DFT results

- Ca3Mg7Sn4 (C2/m): r2SCAN imaginary part of the interband dielectric function at 0.5 eV 26, imaginary part of the interband dielectric function at 0.75 eV 28, imaginary part of the interband dielectric function at 1 eV 21, imaginary part of the interband dielectric function at 1.25 eV 24, imaginary part of the interband dielectric function at 1.5 eV 26, imaginary part of the interband dielectric function at 2 eV 25
- Zr3TiCo8 (R3m): r2SCAN average partial charge on zirconium by Bader partitioning 1.42 e, average partial charge on titanium by Bader partitioning 1.29 e, average partial charge on cobalt by Bader partitioning -0.70 e
- beta-MgMoO4 (C2/m), Pd substituting for Mo (site 2 of 2), 1 in 4: DSH theoretical widest DOS gap near the Fermi level E_F 4.331 eV, theoretical highest occupied to lowest unoccupied eigenvalue gap 4.331 eV [experimental value: MgMoO4 (C2/m): optical gap = 4.97 eV (the energy at which the edge's Urbach tails converge, from 100 to 500 K, by optical absorption, on a single crystal)]
- YFe3CoB (P6/mmm): r²SCAN + spin-orbit coupling Co orbital moment for magnetization along the c axis 0.101 μ_B, μ_orb of Co (spins ∥ a) 0.069 μ_B
- Ir (111) [Fm-3m] on GeO2 (100) [P42/mnm]: r²SCAN+rVV10 with HSE06 band edges (remark: this method failed a lab check: a barrier's change between two metals on one substrate) E_c − E_F at the interface 0.701 eV, E_F − E_v at the interface 3.05 eV
- RbMgAsCl6 (P312): HSE06 cell length a 6.528 Å, unit-cell parameter c 7.404 Å, density ρ 2.415 g cm⁻³, mean distance to the closest neighbouring atom 2.595 Å, Cl–neighbour distance averaged over the 2 closest atoms 2.506 Å
- PdTiTe4 (P2/m): r²SCAN+rVV10 volume 27 Å^3/atom
- TbBiNi2O6 (R3): r²SCAN+U volume 12 Å^3/atom
- Ba3Pd2Bi4 (C2/m): r²SCAN+rVV10 imaginary part of the interband dielectric function at 0.5 eV 25, imaginary part of the interband dielectric function at 0.75 eV 18, imaginary part of the interband dielectric function at 1 eV 20, imaginary part of the interband dielectric function at 1.25 eV 25, imaginary part of the interband dielectric function at 1.5 eV 21, imaginary part of the interband dielectric function at 2 eV 12
- Ba2PuS6 (P42/nmc): r²SCAN+rVV10 shifted to the HSE06 gap theoretical absorption edge offset above E_g 0.10 eV, E_onset (direct absorption, α = 10/μm) 2.06 eV, linear absorption coefficient (direct transitions, 589 nm) 11 per μm, maximum theoretical PV efficiency for a 0.5-micrometer-thick absorber (direct absorption only) 27.5 %
- Na2CdS2 (P3m1): r²SCAN+rVV10 volume 22 Å^3/atom
- KPd2P2 (C2/m): r2SCAN (ρλ)_max (worst transport axis) 604 ×10⁻¹⁶ Ω m²
- LaMnInTe3 (Pnma): r²SCAN+rVV10 shifted to the HSE06 gap theoretical absorption edge offset above E_g 0.09 eV, E_onset (direct absorption, α = 10/μm) 2.10 eV, linear absorption coefficient (direct transitions, 589 nm) 10 per μm, maximum theoretical PV efficiency for a 0.5-micrometer-thick absorber (direct absorption only) 26.5 %
- BaSrH3Br (C2/m): LDA theoretical minimum vertical band gap 1.696 eV
- orthorhombic strontium dihydride: r2SCAN (remark: without LO-TO splitting) highest-frequency Γ mode without LO–TO splitting 1081 cm⁻¹
- BaSrMgAs2 (Cmc21), holes in the valence band: r²SCAN + spin-orbit coupling maximum PF/τ at 300 K with a Seebeck coefficient of at least 100 μV/K in magnitude 6.2 ×10¹⁰ W/(m K² s)
- arsenic diiodide (P-1): HSE06 theoretical energy band gap 2.0 eV
- Sr2ZnMnO2S2 (P3m1), at 300 K: r2SCAN 50% thermal conductivity accumulation frequency 57 cm⁻¹, 90% thermal conductivity accumulation frequency 136 cm⁻¹
- Y3AuZn2 (P4/mmm): r2SCAN volume-normalised absorption cross-section of a small spherical particle in water over 400–700 nm 20 μm²/μm³, volume-normalised absorption cross-section of a small spherical particle in water over 700–1350 nm 7.2 μm²/μm³
- Ca4MgGa (C2/c): r2SCAN imaginary part of the interband dielectric function at 3 eV 3.4, imaginary part of the interband dielectric function at 5 eV 2.9
- GaIn4P2As3 (Imm2), +3% biaxial strain in the (001) plane, other dimensions held: PBEsol (remark: without LO-TO splitting) highest-frequency Γ mode without LO–TO splitting 297 cm⁻¹
- LaBiO2S (P21/m): r²SCAN shifted to the HSE06 gap + spin-orbit coupling E_onset (direct absorption, α = 1/μm) 3.32 eV, theoretical absorption edge offset above E_g 0.29 eV, E_onset (direct absorption, α = 10/μm) 3.45 eV, linear absorption coefficient (direct transitions, 589 nm) 0.00 per μm, maximum theoretical PV efficiency for a 0.5-micrometer-thick absorber (direct absorption only) 1.9 %
- mercury(II) sulfide (R3m): HSE06 theoretical minimum vertical band gap 0.430 eV, hole effective mass (harmonic mean over directions) 0.145 m_e [experimental value: HgS (P3221): band gap = 2.0 eV]
- cadmium germanium nitride (I-42d), Mn_{Ge} center: r²SCAN with HSE06 band edges no. of unpaired electrons for defect charge +2 1, no. of unpaired electrons for defect charge +1 2, no. of unpaired electrons for defect charge 0 3
- Ba6BiB3S12 (P21/c): PBEsol formation energy from the elements -1.4 eV atom⁻¹
- C6H4F4Br2N2 (P-1), on the lattice of C6H4F4I2N2: LDA theoretical energy band gap 3.1 eV
- Rb4Zr3Te16 (C2/c): r²SCAN+rVV10 m_e* (23° from [101]) 0.63 m_e, electron effective mass along the b axis 2.5 m_e, m_e* (10° from [10−1]) 2.6 m_e
- molybdenum hemicarbide (P-31m), dilute O_{C} center: r2SCAN solution energy referenced to the solute chemical potential at saturation 1.71 eV, ΔV 0.9 Å³ per solute atom
- cubic Mn3B7O13Cl: HSE06 theoretical min. direct gap 5.43 eV
- MgCdZn2O4 (R3m): r2SCAN CBM effective mass 0.22 m_e
- Pd2PtSn (P4/mmm): r2SCAN K_0 184 GPa
- Pt3SnO8 (P2/m): HSE06 formation energy from the elements -0.8 eV atom⁻¹